| crystal | space group | experiment | method | result |
|---|---|---|---|---|
| tetragonal carbon dioxide (CO₂) | P4₂/mnm | CO2 (Pa-3): Poisson's ratio = 0.26 (80 K) | optPBE-vdW | elastic constant C33 14.36 GPa; elastic constant C44 7.92 GPa; VRH Poisson's ratio 0.340 |
| tetragonal ZnLa₂O₂ | I4/mmm | - | r²SCAN | elastic constant C33 75.78 GPa; elastic constant C44 8.45 GPa; VRH Poisson's ratio 0.331; aggregate compressional wave velocity V_P 3.867 km/s; transverse elastic wave velocity in the polycrystal 1.943 km/s; Debye temperature from elastic constants 231.5 K |
| AlTi₃CN MAX phase | P3̄m1 | AlTi3CN (312 MAX phase, P63/mmc): Poisson's ratio = 0.21, longitudinal speed of sound = 9092 m/s, Debye temperature = 795 K (from elastic constants); AlTi3CN (alloy, P63/mmc): transverse speed of sound = 5.514 km/s (99% dense, resonant ultrasound spectroscopy) | GGA-PBEsol | elastic constant C33 316.6 GPa; elastic constant C44 138.4 GPa; VRH Poisson's ratio 0.195; aggregate compressional wave velocity V_P 8.896 km/s; transverse elastic wave velocity in the polycrystal 5.478 km/s; Debye temperature from elastic constants 784.5 K |
| zinc-blende InAs | F-43m | C44 = 39.5 GPa (zincblende) | GGA-PBE | elastic constant C33 70.6 GPa; elastic constant C44 33.5 GPa; elastic constant C66 33.5 GPa |
| tetragonal Au₂PtMg₃ | P4/mmm | - | GGA-PBEsol | elastic constant C33 126.8 GPa; elastic constant C44 68.24 GPa; VRH Poisson's ratio 0.340 |
| tetragonal AgRbC₂ | P4₂/mmc | - | r²SCAN | elastic constant C33 13.15 GPa; elastic constant C44 2.38 GPa; VRH Poisson's ratio 0.300 |
| Cs2W3O9(TeO3) | P63 | - | optB86b-vdW | elastic constant C33 53.6 GPa; elastic constant C44 22.7 GPa; elastic constant C66 49.9 GPa |
| trigonal HfFr₂H₆ | P3̄m1 | - | r²SCAN | elastic constant C33 16.95 GPa; elastic constant C44 9.40 GPa; VRH Poisson's ratio 0.236; aggregate compressional wave velocity V_P 2.108 km/s; transverse elastic wave velocity in the polycrystal 1.238 km/s; Debye temperature from elastic constants 148.7 K |